{"formula": "La-Ag-Sn compound La3Ag4Sn4", "sg": "Immm, No. 71", "xc": "DFT-r2SCAN", "ΔEf [eV per atom]": -0.65}
{"formula": "cesium indium bismuth iodide Cs2InBiI6", "sg": "R3, No. 146", "xc": "SevenNet-0 (machine-learned potential)", "remark": "doubtful: it relaxed to a cell whose proportions differ from the given one's by over 8%", "cell volume per atom [Å³/atom]": 51.6}
{"formula": "pyrochlore Y2Ti2O7", "sg": "Fd-3m", "xc": "MS2", "unit-cell parameter a [angstrom]": 10.089, "experimental value": "a = 10.097 Å (303 K, powder XRD)"}
{"formula": "HoAuAl", "sg": "Pnma", "xc": "DFT-r2SCAN", "bulk modulus [GPa]": 106}
{"formula": "strontium magnesium nitride SrMg2N2", "sg": "P-3m1, No. 164", "case": "holes", "xc": "r2SCAN + SOC", "Seebeck coefficient (1e+18 cm⁻³ doping, 600 K) [uV/K]": 785, "Seebeck coefficient (1e+19 cm⁻³ doping, 600 K) [uV/K]": 587, "Seebeck coefficient (1e+20 cm⁻³ doping, 600 K) [uV/K]": 390, "Seebeck coefficient (1e+21 cm⁻³ doping, 600 K) [uV/K]": 204}
{"formula": "Ta-Mo compound TaMo4", "sg": "I4/m, No. 87", "case": "+3.6% (001) biaxial strain", "xc": "DFT-HSE06", "minimum optical phonon frequency ω_min at the Γ point (imaginary modes negative) [cm^-1]": 143.8}
{"formula": "Hf-Ti-Zn compound HfTi3Zn2", "sg": "P4mm, No. 99", "xc": "DFT-r2SCAN", "density of states at the Fermi level with spin-orbit coupling [per eV per atom]": 0.87, "E_coh (SOC) [eV per atom]": 3.99}
{"formula": "Sc2CoIn", "sg": "P4/mmm", "xc": "r2SCAN+DMFT at 600 K with a fixed double counting", "share of the density of states projected onto magnetic ions at the poorer gap edge in dynamical mean-field theory (0 if there is no gap or a wide band sets it) [%]": 0.00}